AlZr2N in R-3m, rhombohedral, neutral aluminum-on-zirconium antisite defect (Al_Zr), supercell of 52 atoms
functional: r2SCAN+SOC
electronic DOS in a window of about ±0.4 eV centered on the Fermi energy: 0.372 states/eV per atom

GeSb2Te4(0001) (R-3m) covered by YScO3(110) (Pnma)
functional: r2SCAN+rVV10
work of separation: 0.354 J m-2
shortest distance across the interface: 3.09 Å
interface dipole: -0.296 eV

HfMo2O8, sheet
functional: HSE06
electron affinity (EA): 5.23 eV

YCl3 in C2/m
functional: SCAN
average volume per atom: 31.4 Å³ per atom
expt.: volume 31.05 Å³/atom (diffraction)